First-principles data

| Compound | Symmetry | System | Functional | Remark | Result | experiment |
|---|---|---|---|---|---|---|
| Mn4Te3Se | P-6m2 | - | r²SCAN | - | dE_g/dP -64.0 meV/GPa; theoretical band-gap deformation potential dE_g/d ln V 3.67 eV; theoretical slope of the minimum direct gap vs. ln(V/V0) 2.06 eV; volume dependence of the magnetic moment, ∂ln m/∂ln V 0.25; incompressibility K 57.3 GPa | - |
| Pd3SnO8 | Pmn2_1, no. 31 | - | AMSET without the carriers' screening of phonons (r²SCAN's bands fitted to HSE06's, with spin-orbit coupling) | - | AMSET electron drift mobility at T = 900 K 3 cm2/V·s; AMSET-calculated power factor (PF) at 900 K, maximised over electron concentration 21.5 μW/(cm K²); n-type Seebeck coefficient S (10¹⁹ cm⁻³, 900 K, AMSET) -615 uV/K; zT_max (n-type, 900 K, assumed κ_lat) 1.17; AMSET electron mobility along the second-best axis at 900 K 2 cm2/V·s; polar optical phonon scattering rate of electrons in the pure crystal at 900 K 131.2 per ps | - |
| Ni (111) bonded to NaTaO3 (001) (orthorhombic perovskite structure) | - | - | r²SCAN+rVV10 with HSE06 band edges | - | n-type barrier height 0.39 eV | - |
| Ag2Cr2GeS6 | C2/m, no. 12 | - | r²SCAN shifted to the HSE06 gap | - | refractive index extrapolated to infinite wavelength 2.73; high-frequency relative permittivity 7.46; n(589 nm) 3.05; zero-frequency electronic birefringence Δn(0) 0.121; Δn at 589 nm 0.304; direct absorption onset at α = 1 μm⁻¹ 2.31 eV | - |
| Cs2H6TeO6Cl2 | P2_1/c, no. 14 | - | r²SCAN | - | avg. on-site spring constant k of Cs 29 N/m; avg. on-site spring constant k of H 245 N/m; avg. on-site spring constant k of Te 823 N/m; avg. on-site spring constant k of Cl 39 N/m; avg. on-site spring constant k of O 396 N/m | - |
| Sc4CoRhCu2 | R-3m, no. 166 | - | r²SCAN | - | volume-specific absorption cross-section σ_abs/V of a small sphere in H₂O (400–700 nm) 22 μm²/μm³; volume-specific absorption cross-section σ_abs/V of a small sphere in H₂O (700–1350 nm) 7.4 μm²/μm³ | - |
| chalcopyrite magnesium germanium arsenide | - | atoms: as cut | G0W0 from r²SCAN | - | bandgap calculated with G0W0 1.59 eV | - |
| InPSe2S2 | P1, no. 1 | - | HSE | - | theoretical min. direct gap 3.09 eV; bandgap calculated with spin–orbit coupling (SOC) 2.87 eV | - |
| Gd2AuAl6Si4 | R-3m, no. 166 | - | r²SCAN | - | DOS at the Fermi level (SOC included) 0.25 per eV per atom | - |
| Al2GeSe | I-42d, no. 122 | - | r²SCAN | - | E_above_hull 13 meV per atom; E_coh per atom 3.83 eV atom⁻¹; density ρ 3.60 g/cm3 | - |
| YScIr | C2/m, no. 12 | - | r²SCAN | - | imaginary part of the interband dielectric function at 3 eV 13; imaginary part of the interband dielectric function at 5 eV 9.5 | - |
| iron(II) molybdate | P2_1/c, no. 14 | - | r²SCAN+U | - | E_above_hull 34 meV per atom; density ρ 4.42 g/cm3 | FeMoO4 (β (MnMoO4 type, monoclinic), C2/m): density = 4.368 g/cm³ (X-ray density) |
| half-Heusler ErNiSb | - | at 600 K | r²SCAN | - | third- to second-order force ratio F3/F2 in percent at classical thermal displacements 19; percent 4-phonon contribution to τ⁻¹ of heat-carrying phonons 12; coherences' conductivity κC as a percentage of total lattice thermal conductivity 2 | - |
| RhAl6Ge2 | P-62m, no. 189 | - | GGA-PBEsol | - | min. optical phonon freq. at Γ (imag. as negative) 86.03 cm-1 | - |
| KCuZrSe3 | Cmcm | - | HSE | - | theoretical min. direct gap 1.01 eV; bandgap calculated with spin–orbit coupling (SOC) 0.98 eV | band gap = 0.9 eV (powder, diffuse reflectance) |
| Ti4RhPd | Cmmm | - | r²SCAN | - | ΔEf -0.55 eV atom⁻¹ | - |
| SrMgSbF | P4/nmm, no. 129 | at 300 K | r²SCAN | - | third- to second-order force ratio F3/F2 in percent at classical thermal displacements 20; percent 4-phonon contribution to τ⁻¹ of heat-carrying phonons 9; coherences' conductivity κC as a percentage of total lattice thermal conductivity 4 | - |
| Y3CSb | P4/mbm | - | r²SCAN | - | elastic stiffness C11 159 GPa; elastic stiffness C12 55.0 GPa; elastic stiffness C13 48.1 GPa; elastic stiffness C33 149 GPa; elastic stiffness C44 51.9 GPa; elastic stiffness C66 56.5 GPa | - |
| La3BiTe6 | Cmc2_1, no. 36 | - | HSE | - | theoretical E_gap 1.07 eV | - |
| Li2ClBr | P-4m2 | - | r²SCAN | - | static dielectric constant ε0 4.6 | - |
| Y3MnO7 | C222_1, no. 20 | - | HSE | - | theoretical min. direct gap 1.64 eV | - |
| lanthanum oxyorthosilicate | C2/c, no. 15 | - | r²SCAN | - | K0 73 GPa | - |
| Zr2Rh on Ge(111) | - | - | r²SCAN with HSE06 band edges | this method failed its lab check | n-type barrier height 0.48 eV; p-type barrier height 0.17 eV | - |
| Mg4Ag2In3 | P-1, no. 2 | - | r²SCAN | - | elastic stiffness C24 -3.2 GPa; elastic stiffness C25 0.4 GPa; elastic stiffness C26 -0.6 GPa; elastic stiffness C34 4.4 GPa; elastic stiffness C35 -0.3 GPa; elastic stiffness C36 0.3 GPa | - |
| Ti3Ag2Ge3 | P21/c | - | r²SCAN | - | density ρ 7.18 g/cm3; energy relative to competing phases 71 meV per atom; E_coh per atom 4.36 eV atom⁻¹; DOS at the Fermi level 0.43 per eV per atom | - |
| Ba3Sn2N2 | P2_1/m, no. 11 | - | r²SCAN+rVV10 | - | imaginary part of the interband dielectric function at 0.5 eV 2.8; imaginary part of the interband dielectric function at 0.75 eV 0.98; imaginary part of the interband dielectric function at 1 eV 1.7; imaginary part of the interband dielectric function at 1.25 eV 2.3; imaginary part of the interband dielectric function at 1.5 eV 3.4; imaginary part of the interband dielectric function at 2 eV 8.1 | - |
| LuZnPO | R-3m, no. 166 | - | r²SCAN | - | density ρ 7.54 g/cm3; energy relative to competing phases -9 meV per atom; E_coh per atom 5.01 eV atom⁻¹ | - |
| Y3CoZn | C2/m | - | r²SCAN | - | Co–Co nearest-neighbor distance 2.27 angstrom; Zn–Zn nearest-neighbor distance 2.54 angstrom; closest Y–Co contact distance 2.76 angstrom | - |
| HoFeGe2 | P2_1/m, no. 11 | - | r²SCAN | - | Ge 4p orbital occupancy per atom 2.9; band center ε_4p − EF of occupied Ge states -3.50 eV | - |
| Pm-3m K3OI(100) on Pm-3m Rb3AuO(100) | - | - | r²SCAN+rVV10 | - | interfacial work of separation 0.532 J/m2; shortest distance across the interface 2.59 angstrom; interface dipole potential 0.839 eV | - |
| ordered Hg0.2Cd0.8S | R3m, no. 160 | - | r²SCAN | signs depend on the cell's orientation | second-order NLO tensor element d22 -27.1 pm/V; second-order NLO tensor element d33 26.3 pm/V; second-order NLO tensor element d31 -14.9 pm/V | - |
| ordered InAs0.5P0.5 | P3m1, no. 156 | temperature: 300 | Boltzmann equation in r²SCAN+rVV10 | - | r²SCAN+rVV10 κl,avg at T = 300 K 33.4 W/m-K; lattice thermal conductivity along the least conductive direction at 300 K (BTE, r2SCAN) 33.36 W/m-K; lattice thermal conductivity anisotropy ratio κ_max/κ_min at 300 K (BTE, r2SCAN) 1.00; mean ratio of phonon line width to phonon frequency at 300 K (DFT-BTE, r2SCAN) 0.80 %; ratio of coherence conductivity κc to total lattice thermal conductivity κL at 300 K (BTE with the r2SCAN functional) 0.00 % | - |